Task: estimate the r2SCAN with spin–orbit coupling result for Ag3NbS4 (P-43m).
Answer: S (undoped, τ ∝ 1/DOS, 900 K) 764 μV K⁻¹

Task: estimate the r2SCAN result for Nb3W2Mo3 (Immm).
Answer: Nb 4d partial density of states at the Fermi level per eV per Nb atom 0.43, W 5d partial density of states at the Fermi level per eV per W atom 0.35 and Mo 4d partial density of states at the Fermi level per eV per Mo atom 0.37

Q: What does BEEF-vdW give for tetragonal yttrium niobate?
A: The theoretical energy gap is 3.88 eV.
In the lab, YNbO4 (monoclinic fergusonite, C2/c) shows a band gap of 4.56 eV (powder, 300 K, diffuse reflectance).

Task: estimate the r2SCAN result for Hf4C3N (R-3m).
Answer: Drude plasma energy ħΩ_p 4.72 eV, rms electron group velocity at EF 8.55 ×10⁵ m/s, product of resistivity and mean free path 19.9 ×10⁻¹⁶ Ω m², plasma frequency along the direction where it is lowest 3.59 eV, largest principal value of ωp 5.19 eV and resistivity × MFP along the best axis 16.8 ×10⁻¹⁶ Ω m²

Q: What does r2SCAN give for Mg2(SeO3)F2 (Pnma)?
A: The ωLO,max is 866 1/cm.

Q: What does r2SCAN+rVV10 give for C8H7BaNO5 (P-1)?
A: The shear modulus of elasticity is 11.6 GPa, the elastic modulus is 30.9 GPa, the Poisson's coefficient ν is 0.33, the calculated density is 2.52 g/cc, the bulk modulus −V(∂P/∂V) is 24.4 GPa and the universal elastic anisotropy index is 7.8.

Q: What does r2SCAN+rVV10 shifted to the HSE06 gap give for C3H12B5NO10 (P-1)?
A: The n(589 nm) at 45° from the a axis is 1.52, the principal refractive index at 589 nm (axis inclined 26° to c) is 1.54 and the n (λ = 589 nm, E at 29° to b) is 1.56.

Q: What does r2SCAN give for Ba3Ge2Si (Pnma)?
A: The Ba 5d partial density of states at the Fermi level per eV per Ba atom is 0.35, the Ge 4s partial density of states at the Fermi level per eV per Ge atom is 0.013, the Ge 4p partial density of states at the Fermi level per eV per Ge atom is 0.44 and the Si 3p partial density of states at the Fermi level per eV per Si atom is 0.24.